| formula | space group | case | functional | remark | result | experiment |
|---|---|---|---|---|---|---|
| trigonal AuAg₂In | P3m1 | - | SevenNet-0 (machine-learned potential) | - | formation energy per atom 0.00 eV per atom | - |
| rock-salt HfN | Fm-3m | +1% uniaxial strain along [001] | optB86b-vdW | - | density of states N(E) averaged over approximately E_F ± 0.2 eV 0.308 states/eV per atom; average v_F 10.70 10⁵ m/s; unscreened plasma energy averaged over polarisation directions 9.175 eV; in-plane Drude plasma frequency 9.223 eV; Drude plasma energy ħω_p along the c axis 9.077 eV; ρ_0λ averaged over transport directions 6.569 10⁻¹⁶ Ω m² | HfN (Fm-3m): plasma energy = 8.09 eV (film, 295 K, Drude-Lorentz fit to published optical spectra), plasma energy = 8.01 eV (film, 295 K, Drude-Lorentz fit to published optical spectra) |
| orthorhombic VOF₂ | Pna2₁ | - | a study of an altermagnet's splitting in HSE06 (with r²SCAN+U's k-mesh correction) | - | mean altermagnetic spin-splitting energy calculated with the HSE06 hybrid functional 0.004 eV | - |
| rhombohedral Y₂ScInN₄ | R3̄m | - | PET-OMat-S (machine-learned potential) | - | Hill shear modulus 96.53 GPa; E_Hill 242.0 GPa; elastic tensor component C11 315.4 GPa; elastic tensor component C12 98.29 GPa; elastic tensor component C13 83.10 GPa; elastic tensor component C33 311.7 GPa | - |
| A15 Mo₃Si | - | - | PW91 | doubtful | density of states N(E) averaged over approximately E_F ± 0.2 eV 0.493 states/eV per atom | - |
| rhombohedral MoS₂ | - | - | r²SCAN+rVV10 | - | volume 18.0 Å³ per atom | volume = 17.61 Å³/atom (diffraction) |
| rhombohedral Ho₂LuScS₆ | R3 | - | r²SCAN+rVV10 | - | volume 23.4 Å³ per atom | - |
| rhombohedral ordered GaTe₀.₅Se₀.₅ | R3m | 2D sheet, 2-layer slab | PET-OMat-S+D3(BJ) (machine-learned potential) | - | cleavage energy 0.31 J m⁻² | - |
| GeBi2S2Te2 | R3m | sheet, 1 layer | HSE06 | doubtful: the step to a band edge, which was taken from another method's bands, may not hold here | surface electron affinity χ 5.13 eV | - |
| hexagonal HfMnSi | P6̄2m | double counting: fixed, kelvin: 600 | PBEsol+DMFT at 600 K with a fixed double counting, paramagnetic | - | DMFT-calculated electronic gap of the paramagnet 0.0 eV; DMFT quasiparticle mass enhancement m*/m_b 3.4; γ per formula unit (DMFT) 37.5 mJ/(mol K²); largest long-lived local moment along one axis in paramagnetic DMFT 1.8 Bohr magnetons; maximum DMFT instantaneous local moment √⟨m_z²⟩ 2.58 Bohr magnetons | - |
| CsCl-type LuPd | Pm3̄m | - | r2SCAN | - | ρ 11.72 g/cm³; E_hull (compound itself excluded from the hull) 7 meV/atom; cohesion energy 5.16 eV per atom; Fermi-level density of states 0.52 per eV per atom | - |
| tetragonal Hf₂FeIr₅B₂ | P4/mbm | - | r2SCAN | - | largest atomic magnetic moment 3.24 Bohr magnetons; net magnetization 0.33 T; unsigned degree of spin polarisation at E_F 57 %; ferromagnetic stabilization energy relative to the lowest competing magnetic order 28 meV per magnetic atom | - |
| monoclinic Tl₃InMo₂O₈ | C2 | - | HSE06 | - | theoretical band-gap energy 3.15 eV | - |
| rutile SnO₂ | P4₂/mnm | - | PET-OMAD-S (machine-learned potential) | - | elastic tensor component C44 87.47 GPa; Γ-point frequency of the computational cell's topmost phonon branch 723.4 cm⁻¹; Poisson's ratio ν_H in the Hill approximation 0.379 | C44 = 103.1 GPa (cassiterite (rutile structure), 298 K), Poisson's ratio = 0.29 (298 K) |
| CdZn2S2Se | Imm2 | Cl substituting for Se, 1 in 5 | MACE-MPA-0 (machine-learned potential) | - | substitution energy E_sub -0.19 eV | - |
| monoclinic CaMn₄O₈ | Cm | - | r2SCAN | the magnetic order is undecided | net spin moment 0.31 Bohr magnetons per atom | - |
| tetragonal Rb₂AgPdBr₆ | I4/mmm | - | HSEsol | - | ρ 4.91 g/cm³; E_hull (compound itself excluded from the hull) 36 meV/atom | - |
| Rb2(OH)2·H2O | P42cm | - | r²SCAN+rVV10 | - | theoretical band-gap energy 3.82 eV | - |
| Ti₂Sn₂TeS₃Se₄ | - | 2D sheet, using the Hf₂Sn₂TeS₃Se₄ cell parameters | PBEsol | doubtful | ionization potential (IP) 5.84 eV | - |
| tetragonal Li₂MgSnS₄ | I4̄ | - | r2SCAN | - | formation energy per atom -1.22 eV per atom | - |
| rocksalt NaF | - | - | r²SCAN+rVV10 | - | ρ 2.92 g/cm³; E_hull (compound itself excluded from the hull) -625 meV/atom; cohesion energy 3.99 eV per atom | density = 2.79 g/cm³ (293 K), cohesive energy = 182 kcal/mol |
| trigonal Ca₂SeCl₂ | P3̄m1 | - | r²SCAN+rVV10 | - | ρ 2.88 g/cm³; E_hull (compound itself excluded from the hull) 19 meV/atom; cohesion energy 4.55 eV per atom | - |
| Heusler YCu₂In | - | - | LDA | - | theoretical band-gap energy 0.00 eV | - |
| zinc-blende AlAs | F-43m | +4.5% uniaxial strain along [001], other dimensions held | LDA | - | lowest zone-center optical phonon frequency (negative if imaginary) 343.1 cm⁻¹ | - |
| orthorhombic MnBrF | Pmmn | - | r²SCAN+rVV10 | - | ρ 4.16 g/cm³; E_hull (compound itself excluded from the hull) 62 meV/atom; cohesion energy 3.95 eV per atom | - |
| Mo2CSi | Pmm2 | - | MACE-MPA-0 (machine-learned potential) | doubtful: it relaxed to a cell whose proportions differ from the given one's by over 8% | lowest zone-center optical phonon frequency (negative if imaginary) 119.1 cm⁻¹ | - |
| beta-Mg₃As₂ | P3̄m1 | - | a calculation of effective masses (r²SCAN on HSE06's structure, without spin-orbit coupling) | - | ⟨m_h*⟩ (r²SCAN) 0.32 mₑ; electron effective mass for density of states calculations 0.72 mₑ; lightest principal electron mass 0.25 mₑ; effective electron mass m_n* in the direction of largest mass 0.34 mₑ; splitting between the lowest and next conduction bands at the conduction band minimum 3.73 eV; hole density-of-states effective mass 0.60 mₑ | - |
| shandite-type Ni3Sn2S2 | R-3m | -0.75% biaxial strain in the (0001) plane | PBEsol | - | volume 15.6 Å³ per atom | unstrained Ni3Sn2S2 (R-3m): volume = 16.25 Å³/atom (diffraction) |
| monoclinic NdBiO₄ | C2/c | - | r2SCAN | - | ε_s 17.7 | - |
| cubic Sc₃BSn | Pm3̄m | - | PET-OMAD-S (machine-learned potential) | - | volume 19.5 Å³ per atom | volume = 19.10 Å³/atom (diffraction) |
| triclinic Li₄Sc₂Si₂O₉ | P1 | - | r2SCAN | - | ρ 2.56 g/cm³; E_hull (compound itself excluded from the hull) 128 meV/atom; cohesion energy 5.83 eV per atom | - |
| hexagonal SrMgGe | P6̄m2 | - | PBEsol | without LO-TO splitting | highest Γ-point phonon frequency 289 cm⁻¹ | - |